First-principles data

Experiment gives Cu2ZnGeS4 (I-4) a band gap of 2.25 eV (single crystal, spectroscopic ellipsometry at room temperature). At the hybrid DFT (HSE06) level, kesterite-type Cu₂ZnGeS₄ shows a calculated VBM–CBM gap of 1.91 eV.
According to hybrid DFT (HSE06), Y₄MgRh₃O₁₂ (P1̄, No. 2) has a calculated VBM–CBM gap of 0.09 eV.
At the hybrid DFT (HSE06) level, CdSnF6 (Fm-3m) (at 16 GPa) shows a calculated VBM–CBM gap of 6.10 eV.
At the DFT (r2SCAN) level, Zr4CoNi3 (Pmm2) shows a calculated VBM–CBM gap of 0.00 eV.